Computed values

Compound; Space group; System; Method; Remark; Result; lab value
NiMnS2; P-3m1; -; r2SCAN meta-GGA; -; "site magnetic moment (max.) 4.16 μ_B; magnetization 0.57 T; energy by which FM order is favored over the best competing order 115 meV per magnetic atom"; -
FeGe2I6; C2/m; -; r²SCAN+rVV10; -; theoretical bandgap energy 0.69 eV; -
Ra₂Ba₂P₂O; I4/mmm, tetragonal; -; G0W0 with spin-orbit coupling; -; theoretical bandgap energy 1.47 eV; -
InGa₂As₂Sb; Cm, monoclinic; Zn atom occupying a Ga lattice site, ε_biaxial = -1%, strain plane (001) in the ordered-cell basis, doping level 1/10; DFT-LDA; doubtful: it includes the strain energy of another functional's geometry; substitutional energy 0.57 eV; -
cesium bismuth bromide (Cs₃BiBr₆); P4₂/m, tetragonal; -; r2SCAN meta-GGA; -; "crystal density 4.47 g/cm³; E_compound − E_competing phases -20 meV/atom; E_coh 2.86 eV per atom"; -
K₅IO₆; Cm, monoclinic; -; DFT (PBE); -; theoretical bandgap energy 1.68 eV; -
1T-GeTe₂; P3̄m1, trigonal; -; r²SCAN+D4; -; total magnetic moment per atom 0.00 μ_B/atom; -
RbOH·2H₂O; I4mm, tetragonal; -; r²SCAN+rVV10; -; "bulk modulus 26 GPa; modulus of rigidity 10 GPa; modulus of elasticity 26 GPa"; -
Li₅O₂(OH); Cm, monoclinic; -; r2SCAN meta-GGA; -; theoretical minimum vertical gap between the valence and conduction bands 4.71 eV; -
iron zinc indium hydride (Fe₆ZnInH₂); P6̄m2, hexagonal; -; r2SCAN meta-GGA; -; enthalpy of formation 0.07 eV per atom; -
CaHf2SnO6; Pmn21; -; DFT (PBE); -; total magnetic moment per atom 0.00 μ_B/atom; -
gamma-AlO(OH); Cmc2₁, orthorhombic; -; r2SCAN meta-GGA; -; atomic volume 8.0 Å3/atom; volume 8.16 Å³/atom (diffraction)